vdW-DF2 predicts that IrLiRb2I6 (P-3m1) has a volume of 41.1 Å³ per atom.
PET-OMAD-S (machine-learned potential) gives Zn2MgS3 (P3m1) a volume of 20.3 Å³ per atom.
AM05 gives Ru2Si (P-62m) a volume of 13.2 Å³ per atom.
r2SCAN predicts that SnInPd4Ba2 (P-3m1) has a volume of 26.0 Å³ per atom.
r2SCAN+rVV10 predicts that Ti3GeC2 (P63/mmc) has a volume of 12.2 Å³ per atom.
HSE06 predicts that Ga3AlPt4Ge4 (P-43m) has a volume of 17.6 Å³ per atom.
r2SCAN gives La4Ni2Rh (Fdd2) a volume of 25.4 Å³ per atom.
r2SCAN+rVV10 predicts that ZnBiO2Cl (P21/m) has a volume of 17.7 Å³ per atom.
PBEsol predicts that Sn4Ag (Ccce) has a volume of 25.0 Å³ per atom.
rev-vdW-DF2 predicts that GaGeTe3 (P-31m) has a volume of 30.0 Å³ per atom.
r2SCAN predicts that Au2RhMg3Y3 (P-62m) has a volume of 22.1 Å³ per atom.
r2SCAN predicts that ZnNiPt2 (Pmmm) (spins alternating (100) planes) has a volume of 13.7 Å³ per atom.
MEAM (force field) predicts that CuPt4 (I4/m) has a volume of 14.5 Å³ per atom.
PBEsol gives Al3InP2Sb2 (Cm) (-2% biaxial strain in the (001) plane) a volume of 25.0 Å³ per atom.
r2SCAN gives Cu3Mg2Y3 (Cmcm) a volume of 21.7 Å³ per atom.
r2SCAN gives AlAu6Mo (P4/mmm) (remark: not the ground state) a volume of 17.3 Å³ per atom.
r2SCAN predicts that Ru2LaP2 (Immm) has a volume of 18.6 Å³ per atom.
r2SCAN predicts that AlY2 (I4/mmm) has a volume of 27.1 Å³ per atom.
HISS+SOC gives AlBa2SbO6 (Fm-3m) a volume of 12.4 Å³ per atom.
HSE06 predicts that Ga5IrU (P4/mmm) has a volume of 17.6 Å³ per atom. In experiments on Ga5IrU (P4/mmm), the volume is 17.96 Å³/atom (diffraction).
r2SCAN predicts that V2AcLi2O6 (I4/mmm) has a volume of 12.1 Å³ per atom.
r2SCAN+U gives Ni3Zn10O16 (P2/m) a volume of 10.0 Å³ per atom.
r2SCAN gives Pt2Pd2P (Ccc2) a volume of 14.8 Å³ per atom.
PET-OMat-S (machine-learned potential) predicts that Mg2STe (P3m1) has a volume of 28.4 Å³ per atom.